We ran r²SCAN+SOC on holes in Ba3In4O9 (R32) and found that its absolute Seebeck coefficient S(T = 900 K) at doping level N = 1e+18 cm⁻³ is 840 μV K⁻¹, its absolute Seebeck coefficient S(T = 900 K) at doping level N = 1e+19 cm⁻³ is 642 μV K⁻¹, its absolute Seebeck coefficient S(T = 900 K) at doping level N = 1e+20 cm⁻³ is 444 μV K⁻¹ and its absolute Seebeck coefficient S(T = 900 K) at doping level N = 1e+21 cm⁻³ is 245 μV K⁻¹.
We ran hybrid DFT (HSE06) on a 2D slab of orthorhombic AlCrSe3 (Cmc21) (1L) and found that its theoretical band gap is 1.40 eV.
When tetragonal Li2RbPSe4 (I-42m) is calculated with r²SCAN+rVV10, the conduction-band effective mass parallel to the ab plane is 0.63 mₑ and the effective mass of electrons along the crystallographic c axis is 0.49 mₑ.
When rhombohedral AlGeSe (R-3m) (T/K = 300) is calculated with r²SCAN+rVV10, the median mean free path (MFP) of heat-conducting phonons is 120 nm, the median group velocity of heat-carrying phonons is 2.4 km/s and the median relaxation time of heat-carrying phonons is 43 ps.
When the monoclinic K2N2Cl (010) surface (C2/m) (6.3 Å thin film) is calculated with PET-MAD-S 1.6 (machine-learned potential), the specific surface energy is 0.31 J m⁻².
We ran hybrid DFT (HSE06) on H on N's site in amorphous Si4O5N2 (mean over sites) (remark: this method failed its lab check in oxides; a learned potential made the glass; HSE06 spreads holes too much in silica) and found that its effective correlation energy U_eff at q = +1 is -0.46 eV.
When Ti2Sn (P63/mmc) (at 300 K) is calculated with DFT (r2SCAN), the median mean free path (MFP) of heat-conducting phonons is 30 nm, the median group velocity of heat-carrying phonons is 3.0 km/s and the median relaxation time of heat-carrying phonons is 9.6 ps.
When the (010) surface of Ti4In (Immm) (5.8 Å film) is calculated with DFT (LDA) (remark: doubtful: it includes the strain energy of another functional's geometry), the specific surface energy is 2.12 J m⁻².
We ran DFT (r2SCAN) on orthorhombic Zn2Fe3V2 (Cmmm) and found that its plasma energy ħω_p is 2.86 eV, its root mean square (RMS) electron velocity on the Fermi surface is 2.90 ×10⁵ m/s, its electrical resistivity times electron MFP is 21.7 ×10⁻¹⁶ Ω m², its min. plasma freq. is 1.18 eV, its maximum Drude plasma frequency is 3.62 eV and its electrical resistivity times electron mean free path (ρ·λ) for transport along the best axis is 15.7 ×10⁻¹⁶ Ω m².
We ran r²SCAN+rVV10 on triclinic C9H19NO7 (P1) and found that its E_hull is 165 meV atom⁻¹, its energy of cohesion is 4.36 eV/atom and its density is 1.50 g/cc.
When orthorhombic Cu4Ho3Ge4 (Immm) is calculated with DFT (r2SCAN), the reflectance dip wavelength is 530 nm and the reflectance R(λ_dip) is 43 %.
We ran r²SCAN with HSE06 band edges on TiGe2 on top of InAlP2(001) (remark: this method failed a lab check: a barrier's change between two contacts on one III–V crystal; this method failed a lab check: a barrier's change between two nitrides or other such compounds on Si or Ge) and found that its barrier height ΦBn is 1.27 eV and its barrier height ΦBp is 0.966 eV.
We ran r²SCAN+rVV10 with HSE06 band edges on Zr vacancy in Zr2SeS3 (C2/m) (site 4i at 0.25 0 0.63, in the growth that favours it most) (remark: further charges may be stable) and found that its E_f(q = +2, EF = E_VBM) is 2.23 eV, its E_f(q = 0, EF = E_VBM) is 3.09 eV, its E_f(q = -1, EF = E_VBM) is 4.81 eV, its E_f(q = -2, EF = E_VBM) is 5.04 eV and its E_f(q = -4, EF = E_VBM) is 7.30 eV.
When HfAu2CuZn2 (C2/m) is calculated with SevenNet-l3i5 (machine-learned potential), the V/N is 16.6 Å³/atom.
We ran DFT (r2SCAN) on trigonal Al2PrSi2 (P-3m1) and found that its elastic stiffness constant C11 is 134 GPa, its elastic stiffness constant C12 is 42.5 GPa, its elastic stiffness constant C13 is 56.9 GPa, its elastic stiffness constant C33 is 137 GPa, its elastic stiffness constant C44 is 53.5 GPa and its elastic stiffness constant C14 is 18.2 GPa.
When cristobalite-like BPO4 is calculated with rev-vdW-DF2, the V/N is 10.5 Å³/atom. As measured, it has a volume of 10.38 Å³/atom (diffraction).
We ran r²SCAN+SOC on free carriers (electrons) in monoclinic Cu2GeO3 (Cc) (remark: The undoped crystal's own electrons and holes change the coefficient by 10 μV/K or more up to 10¹⁸ per cm³ at 300 K, up to 10¹⁹ at 600 K and up to 10²⁰ at 900 K, and the second set's often at heavier doping and lower temperature too. Those values hang on the gap, and on giving electrons and holes the same relaxation time. r2SCAN usually makes a gap too narrow. HSE06 gives these bands a gap of 1.53 eV) and found that its absolute Seebeck coefficient S(T = 900 K) at doping level N = 1e+18 cm⁻³ is -200 μV K⁻¹, its absolute Seebeck coefficient S(T = 900 K) at doping level N = 1e+19 cm⁻³ is -201 μV K⁻¹, its absolute Seebeck coefficient S(T = 900 K) at doping level N = 1e+20 cm⁻³ is -182 μV K⁻¹ and its absolute Seebeck coefficient S(T = 900 K) at doping level N = 1e+21 cm⁻³ is -63 μV K⁻¹.
When gamma-brass (Zn8Cu5) is calculated with DFT-PBEsol, the K0 is 128 GPa. In the lab, Zn8Cu5 (I-43m) shows a bulk modulus of 121 GPa (synchrotron powder XRD in a diamond anvil cell to 50 GPa).
When Cl_O in monoclinic Ba3As2P4O16 (C2/c) (8f site at (0.08, 0.07, 0.07), most favorable growth conditions for the defect) is calculated with r²SCAN with HSE06 band edges (remark: further charges may be stable), the defect formation energy E^f for a mid-gap Fermi level is 1.99 eV.
We ran r²SCAN+SOC on V2Fe4Al3 (P-3m1) and found that its orbital moment per V atom (M ∥ a) is -0.002 μB.
When tetragonal Be3Co4Ti (P4/mmm) is calculated with DFT-PBEsol, the magnetic moment per atom is 0.00 μB per atom.
When monoclinic PdZn2Cl6 (C2/c) is calculated with r²SCAN+rVV10, the shortest Zn–Cl bond length is 2.25 Å and the shortest Pd–Cl bond length is 2.30 Å.
We ran r²SCAN+rVV10 on monoclinic Ce2CaBr6 (C2/m) and found that its magnetic moment on the cerium atom is 1.43 μB.
We ran hybrid DFT (HSE06) on Li on Ca's site in Ca4Al2Si2O11 (C2) (site 2a at 0 0 0) (remark: further charges may be stable) and found that its (1-/0) charge transition level above the VBM is 0.81 eV and its (1-/0) charge transition level below the CBM is 5.76 eV.
When rhombohedral Pd3Sr2Sb (R-3m) is calculated with DFT (r2SCAN), the DOS at EF with SOC is 0.38 per eV per atom.
We ran DFT (r2SCAN) on monoclinic Cr2Ag2GeS6 (C2/m) and found that its F_vib including zero-point energy at 50 K is 41 meV atom⁻¹, its F_vib including zero-point energy at 100 K is 37 meV atom⁻¹, its F_vib including zero-point energy at 200 K is 20 meV atom⁻¹, its F_vib including zero-point energy at 298 K is -6 meV atom⁻¹, its F_vib including zero-point energy at 600 K is -128 meV atom⁻¹ and its F_vib including zero-point energy at 1000 K is -347 meV atom⁻¹.
When rhombohedral IrBaCl6 (R-3m) is calculated with DFT (r2SCAN) (remark: without LO-TO splitting), the ω_max(Γ) is 364 1/cm.
We ran DFT (r2SCAN) on Au_i migration in zinc blende ZnS (q = +1) (remark: this method missed its lab check) and found that its migration energy barrier for 3D percolation is 0.73 eV.
We ran r²SCAN+U shifted to the HSE06 gap on Ba2Ac2Mn4O11 (Cmmm) and found that its refractive index n along [100] at λ = 589 nm is 2.67, its refractive index at 589 nm for light polarized along b is 2.52 and its refractive index nc at 589 nm is 2.71.
We ran r²SCAN+rVV10 on Mn_Cd (site 2 of 6) in orthorhombic Cd8S7Se (Pmm2) (1/16 substitution) and found that its net spin magnetisation per cell is 5 μB and its maximum site-projected spin moment is 4.352 μB.
We ran DFT (r2SCAN) on Ba2CoPtN (P4/mmm) (remark: not the ground state; doubtful) and found that its elastic stiffness coefficient c33 is 250.0 GPa, its elastic stiffness coefficient c44 is 14.56 GPa, its isotropic Poisson ratio (VRH) is 0.318, its longitudinal sound velocity vl (polycrystalline) is 3.784 km/s, its S-wave velocity of the polycrystalline material is 1.956 km/s and its θD^el is 230.6 K.
We ran DFT (r2SCAN) on Sc(O2)(PO4) (P21/c) and found that its rigidity modulus is 15.8 GPa, its modulus of elasticity is 43.5 GPa, its negative ratio of transverse to axial strain is 0.38, its density is 2.11 g/cc, its incompressibility K is 59.0 GPa and its universal anisotropy index (5G_V/GR + KV/KR − 6) is 0.17.